Calculated properties

[optB86b-vdW] In2Ga4AsP3BiSb in C2: mean density of states in a window of roughly ±0.4 eV centred on EF = 0.079 states/eV per atom
[r²SCAN] CdZn7Se8 in F-43m: mean Cd on-site force constant = 110 N/m, mean Zn on-site force constant = 94 N/m, mean Se on-site force constant = 136 N/m
[r²SCAN] Ni2Sc2O7 in Fd-3m: calculated direct gap Eg^dir = 1.20 eV
[r2SCAN+rVV10] film of AlP(100) (F-43m) on CuCl(100) (F-43m), coincidence cell 2 (remark: this method missed its lab check): band offset VBM(AlP) − VBM(CuCl) = -1.10 eV, band offset CBM(AlP) − CBM(CuCl) = -0.12 eV
[rVV10] As2SnSe5 in P1: electron effective mass m* = 0.51 m0
[r²SCAN] SrMgP3O2N5 in P2_1/c: electron m* at 2° relative to the a–b plane normal = 1.1 m0, effective mass of electrons in the plane perpendicular to that direction = 0.59 m0
[r²SCAN] Rb4PbPa3O12 in Im-3m: density of states at the Fermi level = 0.51 per eV per atom
[r2SCAN+rVV10] LiGa3SnP4 in P63mc, (0001) surface (remark: may be polar): surface energy γ = 0.83 J m⁻²
[r²SCAN] AgHgPSe4 in Pc: static k value = 14.4
[r2SCAN+rVV10 shifted to the HSE06 gap] C6H12MgO14P2 in P-1: refractive index in the long-wavelength limit = 1.62, optical dielectric constant = 2.63, real refractive index (589 nm) = 1.64, long-wavelength birefringence = 0.222, optical anisotropy Δn (589 nm) = 0.247, Vd = 40
[r²SCAN] Zn2GeSiAs4 in I-42m: average phonon frequency of the Zn atoms = 160 cm⁻¹, average phonon frequency of the Ge atoms = 183 cm⁻¹, average phonon frequency of the Si atoms = 325 cm⁻¹, average phonon frequency of the As atoms = 181 cm⁻¹
[r2SCAN+SOC] Ti2CN in Pnnm, on the lattice of Zr2CN: calculated bandgap = 0.00 eV
[r²SCAN] Sr2Pd3Ge5 in Ibam: principal EFG component Vzz at the Sr site = 1.45 ×10²¹ V/m², electric field gradient asymmetry η at the strontium nucleus = 0.73, magnitude of CQ(Sr) = 10.7 MHz, highest zero-field quadrupole resonance frequency of the Sr nuclei = 1.71 MHz
[derived from HSE06 and from r2SCAN's bands fitted to HSE06's (with spin-orbit coupling)] CO2 in P42/mnm, temperature: 300, bands: hse06, carriers: electrons, doping: 19: calculated band-gap energy (incl. SOC) = 8.40 eV
[r2SCAN+rVV10] Sn(100) on NbO(110) (niobium monoxide structure): interfacial cleavage energy = 2.30 J m⁻², work of adhesion (capped at twice the metal surface energy) = 1.19 J m⁻², equilibrium contact angle = 0 deg, interface spacing = 2.02 angstrom
[r²SCAN] Ti4Ni3Zn2 in C2/m: ρλ along the worst axis = 18.9 ×10⁻¹⁶ Ω m², transport spin polarisation = 8 %
[r²SCAN] CsNa2Cu3P2 in R-3m: conduction-band density-of-states effective mass = 0.22 m0, effective density of states for electrons at T = 300 K = 2.7e+18 per cm³, energy separation to the next conduction band = 1.27 eV, mh* = 0.47 m0, DOS effective mass m*_DOS (holes) = 0.96 m0, effective density of states at the valence band edge at 300 K = 2.4e+19 per cm³
[r²SCAN] La2Au3Sb in Pmm2: density of states at the Fermi level = 0.45 per eV per atom
[r²SCAN] brookite TiO2 in Pbca (remark: without LO-TO splitting): highest Γ-point phonon frequency = 860 cm⁻¹ [experimental value: TiO2 (rutile, P42/mnm): highest zone-centre phonon = 826 cm⁻¹ (Raman)]
[r2SCAN with spin–orbit coupling] Ba3As2S7 in C2/c: VB spin splitting = 0.00 meV, VB spin-splitting coefficient α = 0.00 eV Å, spin splitting of the conduction band = 0.00 meV, spin-splitting parameter α of the conduction band = 0.00 eV Å
[r²SCAN] AgMn3Sn2S8 in R3m: 4d orbital population per Ag atom (occupied states) = 9.7, silver 4d band centre (filled states only, Fermi level at zero) = -3.80 eV, 3d orbital population per Mn atom (occupied states) = 5.3, manganese 3d band centre (filled states only, Fermi level at zero) = -3.23 eV, 5s orbital population per Sn atom (occupied states) = 1.3, tin 5s band centre (filled states only, Fermi level at zero) = -8.79 eV
[HSE06] K2BaMnV2O8 in P-3m1: size of the largest magnetic moment inside any manganese atomic sphere = 4.25 Bohr magnetons
[r2SCAN with spin–orbit coupling] Ba3Ag2Zn2P4 in P-3m1, holes (remark: The undoped crystal's own electrons and holes change the coefficient by 10 μV/K or more up to 10²⁰ per cm³ at 300 K, up to 10²⁰ at 600 K and up to 10²⁰ at 900 K, and the second set's often at heavier doping and lower temperature too. Those values hang on the overlap, and on giving electrons and holes the same relaxation time. r2SCAN can close a real gap): Seebeck coefficient at 600 K and a carrier concentration of 1e+20 cm⁻³ = 34 μV/K, Seebeck coefficient at 600 K and a carrier concentration of 1e+21 cm⁻³ = 42 μV/K
[r²SCAN] Nb21S8 in I4/m, at 600 K (remark: metallic, and in good metals electrons carry most of the heat; the lattice part leaves out scattering by electrons, so may be too high): κL,a = 2.5 W/mK, κ_lat (b axis) = 2.5 W/mK, κ_lat (c axis) = 6.9 W/mK